Fr has an ionization energy of 393 kJ/mol. The element Fe has an ionization energy of 762 kJ/mol.